Zr2TiTaS8 (space group P-3m1); r2SCAN+D3(BJ); average volume per atom: 20.9 Å³/atom
ordered Mg2.5Cd0.5Pt2Au (space group I4/mmm); PBEsol; average volume per atom: 16.2 Å³/atom
CaPd (space group Pnma); r2SCAN; average volume per atom: 23.2 Å³/atom
RbCrI3 (space group C2/m); HSE06; average volume per atom: 40.9 Å³/atom [measured: RbCrI3 (C2): volume 37.65 Å³/atom (diffraction)]
Bi7AlGeSi7O28 (space group P1); B3LYP; average volume per atom: 13.8 Å³/atom
TlSbTe2 (space group R3m); r2SCAN; average volume per atom: 34.7 Å³/atom [measured: TlSbTe2 (R-3m): volume 32.93 Å³/atom (diffraction)]
In2GaNSb2 (space group P3m1), +1.5% biaxial strain in the (11-20) plane; PBEsol; average volume per atom: 26.0 Å³/atom
LiCdAs (space group P4/nmm); r2SCAN; average volume per atom: 20.9 Å³/atom
ordered SrIn3.5Ga0.5 (space group P-4m2); r2SCAN; average volume per atom: 28.4 Å³/atom
Ba6CoNi2Ge3 (space group Cm); HSE06 (remark: doubtful); average volume per atom: 37.7 Å³/atom
Cs3AuGe4 (space group Pmmn); r2SCAN; average volume per atom: 36.8 Å³/atom [measured: volume 35.69 Å³/atom (diffraction)]
BaZrO3 (space group I4/mcm); Hartree-Fock+SOC (remark: doubtful); average volume per atom: 15.1 Å³/atom [measured: BaZrO3 (Pm-3m): volume 14.73 Å³/atom (diffraction)]
MgCdO2 (space group Cm); r2SCAN; average volume per atom: 13.8 Å³/atom
Ti4V3Ni5 (space group Amm2); r2SCAN; average volume per atom: 13.2 Å³/atom
MgAgIn (space group F-43m); LDA; average volume per atom: 21.5 Å³/atom
Cd4Zn2STe5 (space group P3m1); PET-OMat-S+D3(BJ) (machine-learned potential); average volume per atom: 30.9 Å³/atom
TaFeNiAl (space group F-43m); PBEsol; average volume per atom: 12.9 Å³/atom
Cs2PdC2 (space group P-3m1); r2SCAN+rVV10; average volume per atom: 28.6 Å³/atom [measured: volume 29.02 Å³/atom (diffraction)]
HfTa2W3C6 (space group P4/mmm); PBEsol; average volume per atom: 10.7 Å³/atom
ThCr2Si2-type SmIr2Si2; r2SCAN; average volume per atom: 16.8 Å³/atom
Li2H4O2BrI (space group Pmm2), -0.5% uniaxial strain along [001]; SevenNet-0+D3(BJ) (machine-learned potential); average volume per atom: 13.5 Å³/atom
K4SnPbSe2Te2 (space group Pm); r2SCAN+rVV10+SOC; average volume per atom: 39.2 Å³/atom
Ga7P5Sb2 (space group R3m), +0.75% biaxial strain in the (10-10) plane; PBEsol; average volume per atom: 22.6 Å³/atom
FeSn2 (space group I4/mcm); r2SCAN; average volume per atom: 19.3 Å³/atom [measured: volume 18.97 Å³/atom (diffraction)]
K3NpZr2S6 (space group C2/m); r2SCAN; average volume per atom: 24.1 Å³/atom
1T-TiSe2 (space group P-3m1); r2SCAN+D3(BJ); average volume per atom: 21.8 Å³/atom [measured: volume 21.80 Å³/atom (diffraction)]
Li2Al(CO3)(PO4) (space group P2_1/m); r2SCAN; average volume per atom: 10.5 Å³/atom
Al4N3P (space group Cm); PBEsol; average volume per atom: 12.6 Å³/atom
CaIrB (space group P-6m2); r2SCAN; average volume per atom: 16.8 Å³/atom
La2FeAlC (space group P4/mmm); PBEsol; average volume per atom: 20.6 Å³/atom
VRu2Cd (space group Fm-3m), at 10 GPa; HISS+SOC; average volume per atom: 13.8 Å³/atom
BaAu3Ga4 (space group P4/mmm); r2SCAN; average volume per atom: 21.5 Å³/atom